First-principles data

With PBEsol, we obtain for RbMgTlF$_4$ [No. 107] (+2.4% biaxial strain in the (001) plane, other dimensions held) (remark: without LO-TO splitting) a highest Γ-point phonon frequency of 443 1/cm.
Calculations on Rb2Cd2PBi [P4mm] with PET-MAD-S 1.6 (machine-learned potential) (remark: without LO-TO splitting) yield a highest Γ-point phonon frequency of 213 1/cm.
With PET-MAD-S 1.6 (machine-learned potential), we obtain for K$_2$CdSiSe$_4$ [No. 121] (remark: without LO-TO splitting) a highest Γ-point phonon frequency of 423 1/cm.
Calculations on BaSi$_2$ [No. 191] (-0.5% uniaxial strain along [11-20]) with HSE06 (remark: without LO-TO splitting) yield a highest Γ-point phonon frequency of 447 1/cm. Experimentally, BaSi2 (orthorhombic, Pnma) has a highest zone-centre phonon of 486 cm⁻¹ (film, Raman microscopy).
With r2SCAN+rVV10, we obtain for C$_{10}$H$_8$ClCuN$_2$S [No. 2] (remark: without LO-TO splitting) a highest Γ-point phonon frequency of 3226 1/cm.
Calculations on ScNiGe [No. 62] with r2SCAN (remark: without LO-TO splitting) yield a highest Γ-point phonon frequency of 289 1/cm.
Calculations on CaIr$_2$Pb$_7$ [No. 139] with PET-OMat-S (machine-learned potential) (remark: without LO-TO splitting) yield a highest Γ-point phonon frequency of 143 1/cm.
Calculations on SrN$_6$ [No. 11] with PBEsol (remark: without LO-TO splitting) yield a highest Γ-point phonon frequency of 2279 1/cm.